r²SCAN run on orthorhombic Ag2HfS3 in Cmce finished: me* = 0.90 mₑ
r²SCAN run on Fe2AlSi in Fm-3m finished: logarithmic volume derivative of the magnetic moment = 1.42, bulk modulus (K) = 240 GPa
r²SCAN+rVV10 run on Ba2MgAsP in Cmc21 finished: 1D u_rms(Ba) at 0 K = 0.041 Å, 1D u_rms(Mg) at 0 K = 0.060 Å, 1D u_rms(As) at 0 K = 0.044 Å, 1D u_rms(P) at 0 K = 0.055 Å
r²SCAN+rVV10 run on NpS2I2 in C2/m finished: volume per atom = 34 Å3/atom
r²SCAN run on monoclinic Fr2Tl2Pb in C2/c finished: plasma frequency = 2.11 eV, vF,rms = 5.89 ×10⁵ m/s, ρλ = 71.0 ×10⁻¹⁶ Ω m², minimum plasma frequency = 0.89 eV, largest principal plasma frequency = 3.42 eV, product of bulk resistivity and mean free path (ρ0λ) along the optimal axis = 29.7 ×10⁻¹⁶ Ω m²
r²SCAN+U run on K2GaNpCl6 in R3 finished: average net Bader charge per K atom = 0.88 e, average net Bader charge per Ga atom = 0.77 e, average net Bader charge per Np atom = 2.10 e, average net Bader charge per Cl atom = -0.77 e
HSE06 run on tetragonal LiCuBeSnS4 in I-4 finished: computed minimum vertical gap between the valence and conduction bands = 2.34 eV
r²SCAN run on SnB2O3F2 in P31m finished: upper-bound estimate of the polarization reversal barrier Eb = 176 meV/atom, upper bound on the polar well depth = 162 meV/atom, intrinsic coercive field Ec (upper bound) = 51.7 MV/cm, total-energy difference E(nonpolar reference) − E(polar) = 162 meV/atom
PBEsol run on AlB2-type ZrB2 in P6/mmm (remark: doubtful: two programs disagree under PBEsol) finished: phonon contribution to the basal-plane electrical resistivity at 300 K = 4.492 μΩ-cm, phonon resistivity ρph parallel to c at T = 300 K = 5.621 μΩ-cm, total EPC strength λ = 0.114; vs experiment: resistivity 10 μΩ cm (AlB2-type hexagonal, ceramic, 300 K, four-probe ac resistivity), resistivity 9.2 μΩ cm (AlB2 type, 293 K)
HSE06 run on monoclinic Y2Te in C2/m finished: computed bandgap = 0.0 eV
r²SCAN run on rhombohedral ordered Mg0.5Cd0.5O in R-3m, +0.8% (0001) biaxial strain finished: cell parameter a = 3.165 Å, lattice constant c = 15.67 Å, crystallographic density Dx = 6.182 g/cc, mean distance to the closest neighbouring atom = 2.201 Å, shortest Cd nearest-neighbour distance = 2.349 Å, longest Cd bond length in the first coordination shell = 2.349 Å
r²SCAN with HSE06 band edges run on monoclinic strontium metaniobate, lithium substitutional on strontium finished: (2+/3+) CTL above the VBM = 1.08 eV, (2+/3+) CTL below the CBM = 3.45 eV
r²SCAN, against HSE06's band edges run on triclinic ordered Hf0.5Ti0.5O2 in P-1, fluorine at an interstitial site finished: EC − ED = 3.08 eV, acceptor level position above Ev = 1.84 eV, distance of the deepest charge transition level from the closer band edge = 1.84 eV
r²SCAN run on tetragonal Cd2SiAs4 in I-4 finished: formation energy from the elements = 0.1 eV/atom
r²SCAN run on YSc2Ag in Immm finished: plasma frequency = 3.01 eV, vF,rms = 2.55 ×10⁵ m/s, ρλ = 15.7 ×10⁻¹⁶ Ω m², minimum plasma frequency = 2.60 eV, largest principal plasma frequency = 3.47 eV, product of bulk resistivity and mean free path (ρ0λ) along the optimal axis = 14.0 ×10⁻¹⁶ Ω m²
DFT (HSE06) run on CuNi3O4 in Cmmm finished: bandgap of the HSE06 calculation used as input to G0W0 = 2.42 eV